Within DFT (r2SCAN), BaTcO3 [Pm-3m, #221] is found to have a maximum local moment m_max of 1.49 μ_B, a μ_0M_s of 0.00 T and a ferromagnetic stabilization energy relative to the lowest competing magnetic order of -413 meV per magnetic atom.
Nb3TcO10 [I4/mmm, #139] was studied in DFT (r2SCAN), where its maximum local moment m_max equals 0.61 μ_B, its μ_0M_s equals 0.00 T, its absolute spin polarisation at the Fermi level equals 0.00 % and its ferromagnetic stabilization energy relative to the lowest competing magnetic order equals -55 meV per magnetic atom.
Within DFT (r2SCAN), UAu4Ge2 [Cmmm, #65] (remark: the magnetic order is undecided) is found to have a maximum local moment m_max of 2.73 μ_B, a μ_0M_s of 0.00 T, an absolute spin polarisation at the Fermi level of 0.00 % and a ferromagnetic stabilization energy relative to the lowest competing magnetic order of -1 meV per magnetic atom.
Fe4CoAl4Si [Pm, #6] was studied in DFT (r2SCAN), where its maximum local moment m_max equals 2.01 μ_B, its μ_0M_s equals 0.07 T and its absolute spin polarisation at the Fermi level equals 22 %.
Within DFT (r2SCAN), K5SiN3 [P-1, #2] (remark: the magnetic order is undecided) is found to have a maximum local moment m_max of 0.21 μ_B, a μ_0M_s of 0.00 T, an absolute spin polarisation at the Fermi level of 0.00 % and a ferromagnetic stabilization energy relative to the lowest competing magnetic order of -1 meV per magnetic atom.
Within DFT (r2SCAN), CrIr2Ag [C2/m, #12] is found to have a maximum local moment m_max of 2.67 μ_B, a μ_0M_s of 0.00 T and an absolute spin polarisation at the Fermi level of 0.00 %.
FeNb5O14 [C2/m, #12] was studied in DFT (r2SCAN), where its maximum local moment m_max equals 3.41 μ_B, its μ_0M_s equals 0.00 T and its ferromagnetic stabilization energy relative to the lowest competing magnetic order equals -458 meV per magnetic atom.
Within r2SCAN+U+rVV10, CrF5 [Pbcm] is found to have a maximum local moment m_max of 0.84 μ_B, a μ_0M_s of 0.00 T and a ferromagnetic stabilization energy relative to the lowest competing magnetic order of -3 meV per magnetic atom.
V2Rh5Si [Pbam] was studied in DFT (r2SCAN), where its maximum local moment m_max equals 1.10 μ_B, its μ_0M_s equals 0.00 T, its absolute spin polarisation at the Fermi level equals 0.00 % and its ferromagnetic stabilization energy relative to the lowest competing magnetic order equals -7.7 meV per magnetic atom.
Within r2SCAN+rVV10, Ba4MnCu4Al [P21/m] is found to have a maximum local moment m_max of 3.91 μ_B, a μ_0M_s of 0.00 T, an absolute spin polarisation at the Fermi level of 0.00 % and a ferromagnetic stabilization energy relative to the lowest competing magnetic order of -48 meV per magnetic atom.
As measured, CuCl2 (monoclinic layered, C2/m) has an ordered moment of 0.5 μB (for Cu, 2 K, neutron powder diffraction). CuCl2 [Pnnm] was studied in r2SCAN+rVV10, where its maximum local moment m_max equals 0.57 μ_B, its μ_0M_s equals 0.00 T and its ferromagnetic stabilization energy relative to the lowest competing magnetic order equals -3 meV per magnetic atom.
Li23(O2)24 [C2/m, #12] was studied in DFT (r2SCAN) (remark: the magnetic order is undecided), where its maximum local moment m_max equals 0.46 μ_B and its μ_0M_s equals 0.44 T.
Mn4CoNi3Ge4 [Pm, #6] was studied in DFT (r2SCAN) (remark: the magnetic order is undecided), where its maximum local moment m_max equals 3.69 μ_B, its μ_0M_s equals 0.00 T, its absolute spin polarisation at the Fermi level equals 0.00 % and its ferromagnetic stabilization energy relative to the lowest competing magnetic order equals -1 meV per magnetic atom.
Sc2IrO6 [P321] was studied in DFT (r2SCAN), where its maximum local moment m_max equals 1.14 μ_B, its μ_0M_s equals 0.00 T and its ferromagnetic stabilization energy relative to the lowest competing magnetic order equals -54 meV per magnetic atom.
Within DFT (r2SCAN), YbMn2AsN [Cmcm] is found to have a maximum local moment m_max of 2.97 μ_B, a μ_0M_s of 0.00 T, an absolute spin polarisation at the Fermi level of 0.00 % and a ferromagnetic stabilization energy relative to the lowest competing magnetic order of -305 meV per magnetic atom.